Calculated properties

## CrOCl (Pmmn), transition: Curie
r2SCAN+U+rVV10 fit to orders results
θ_CW (fit to energies of magnetic configurations): 127 K
spin-wave bandwidth (total-energy mapping method): 37 meV
measured: Curie-Weiss temperature 19.2 K (from the magnetic susceptibility, on a single crystal)

## Mn2O3 (C2/c), transition: Néel
r2SCAN+U fit to orders results
θ_CW (fit to energies of magnetic configurations): -8 K
measured: Mn2O3 (phase not stated): Curie-Weiss temperature -176 K

## KCoMn2O6 (Cmcm), transition: Curie
r2SCAN+U fit to orders results
θ_CW (fit to energies of magnetic configurations): 18 K

## VSiO3 (R-3), transition: Néel
r2SCAN fit to orders results
θ_CW (fit to energies of magnetic configurations): -2070 K
spin-wave bandwidth (total-energy mapping method): 337 meV
spin-wave speed c from a spin model fitted to the energies of magnetic orderings: 98.2 km/s